First-principles data

Crystal & Symmetry & Case & Functional & Result & experiment \\
\hline
Ir$_3$Co$_3$Cr$_2$ & P$\bar{6}$m2, #187 & - & r²SCAN & worst-axis ρ$_{0λ}$ 12.3 ×10⁻¹⁶ Ω m²; degree of spin polarization of the current -19 % & - \\
Mg2ZnO3 & I4/mmm & - & r²SCAN & magnetic moment per atom 0.00 μB/atom & - \\
calcium-ferrite-type CaCr$_2$O$_4$ & - & - & r²SCAN+U & magnetic moment per atom 0.00 μB/atom & - \\
hexagonal sodium antimonide (10$\bar{1}$1) grown on orthorhombic GeAsSe (001) & - & - & r²SCAN+rVV10 with HSE06 band edges & E$_v$(Na$_3$Sb) - E$_v$(GeAsSe) 1.49 eV; E$_c$(Na$_3$Sb) - E$_c$(GeAsSe) 0.105 eV & - \\
Cu$_2$BiSe$_3$ & C2/m, #12 & - & r²SCAN+rVV10 & reflectivity for light of wavelength 450 nm 41 %; reflectivity for light of wavelength 550 nm 38 %; reflectivity for light of wavelength 633 nm 35 %; reflectivity for light of wavelength 650 nm 35 % & - \\
ZnMg$_4$S$_4$Te & I$\bar{4}$, #82 & - & GGA-PBEsol & Hill-averaged shear modulus G$_H$ 18.31 GPa; Hill-averaged Young's modulus 49.50 GPa; elastic stiffness coefficient c$_{11}$ 76.41 GPa; elastic stiffness coefficient c$_{12}$ 42.12 GPa; elastic stiffness coefficient c$_{13}$ 48.78 GPa; elastic stiffness coefficient c$_{33}$ 68.70 GPa & - \\
VCdAgO$_4$ & Pnma, #62 & - & HSE & computed smallest valence-to-conduction band separation at the same k-point 3.64 eV; computed band-gap energy (incl. SOC) 3.51 eV & - \\
BiW & P4/nmm, #129 & - & r²SCAN+rVV10 & magnetic moment per atom 0.00 μB/atom & - \\
GaCuNa$_2$F$_7$ & C2/c, #15 & - & r²SCAN+U & electron occupation of the 2p subshell per fluorine atom 5.7; centroid of the occupied F 2p PDOS (E$_{VBM}$ = 0) -3.14 eV & - \\
fcc aluminum (100) on a cubic cobalt chromite (110) substrate & - & - & r²SCAN+rVV10 & closest atomic contact across the interface 1.77 Å; interface dipole (ID) -0.00619 eV & - \\
Ag3Al5 & Cm & - & LDA & DOS near E$_F$ (about ±0.2 eV) 0.264 states/eV per atom & - \\
HfRh2 & Cmmm & - & r²SCAN & electron occupation of the 5d subshell per hafnium atom 2.8; mean energy of the filled hafnium 5d states measured from the Fermi level -2.83 eV; electron occupation of the 4d subshell per rhodium atom 8.3; mean energy of the filled rhodium 4d states measured from the Fermi level -2.59 eV & - \\
2H-gallium(II) sulfide & - & - & r²SCAN+rVV10 & S$_{11}$ + S$_{12}$ at 0 K 6.71 1/TPa; s$_{13}$(0 K) -2.33 1/TPa; s$_{33}$(0 K) 34.6 1/TPa & - \\
C$_{14}$H$_{11}$N$_3$O$_4$ & P2$_1$, #4 & - & r²SCAN+rVV10 & nearest-neighbour bond length d(H–N) 1.04 Å; nearest-neighbour bond length d(C–H) 1.08 Å; nearest-neighbour bond length d(O–N) 1.23 Å; nearest-neighbour bond length d(C–O) 1.25 Å; nearest-neighbour bond length d(C–N) 1.32 Å; nearest-neighbour C–C distance 1.39 Å & - \\
InAlGaB$_2$N$_5$ & Cm, #8 & under biaxial strain of -1.6% in the (001) plane & GGA-PBEsol & computed E$_g$^dir 1.928 eV & - \\
Al$_3$Pd$_2$Sc & P6/mmm, #191 & - & HSE & computed VBM–CBM gap 0.00 eV & - \\
Ag2CdGeTe4 & I-4 & - & HSE06 with spin–orbit coupling & Seebeck coefficient α at 600 K without doping -290 μV/K; Seebeck coefficient α at 900 K without doping -135 μV/K & - \\
HgAu2F8 & P4/mcc & at 300 K & r²SCAN & lattice thermal conductivity 1.0 W/m·K; lattice thermal conductivity κ$_l$ in the absence of isotopic disorder 1.0 W/m·K; lattice thermal conductivity κ$_L$ for 100 nm grains 0.91 W/m·K; lattice contribution to the thermal diffusivity 0.47 mm²/s; volumetric heat capacity at constant volume 2.21 MJ/(m³ K); mode-heat-capacity-weighted average anharmonic linewidth as a percentage of frequency 6.4 & - \\
L21 SnMnCu$_2$ & - & - & r²SCAN & CIELAB lightness L* 80; redness (a*) 2; b* 2; C* (CIELAB color) 3 & - \\
Cs3Ho2Br9 & R-3c & - & r²SCAN+rVV10 & cell volume per atom 35.7 Å^3/atom & volume = 35.69 Å³/atom (diffraction) \\
chalcopyrite zinc silicon nitride & - & - & r²SCAN+rVV10 & cell volume per atom 10.2 Å^3/atom & - \\
sillenite bismuth silicon oxide & - & - & r²SCAN with HSE06 band edges & n-type Fermi-level limit below the conduction band edge 0.76 eV & - \\
Pt$_4$SrAs$_6$ & C2/c, #15 & - & r²SCAN & electron occupation of the 5d subshell per platinum atom 8.9; centroid of the occupied Pt 5d PDOS (E$_{VBM}$ = 0) -3.58 eV; electron occupation of the 4s subshell per arsenic atom 1.7; centroid of the occupied As 4s PDOS (E$_{VBM}$ = 0) -11.23 eV; electron occupation of the 4p subshell per arsenic atom 3.5; centroid of the occupied As 4p PDOS (E$_{VBM}$ = 0) -3.70 eV & - \\
Pt$_3$Rb$_2$S$_4$ & Fmmm, #69 & temperature: 300 K & r²SCAN+rVV10 & median group velocity of heat-carrying phonons along the direction of lowest thermal conductivity 0.82 km/s; median lifetime of the phonons responsible for heat conduction along the hardest heat-flow direction 14 ps & - \\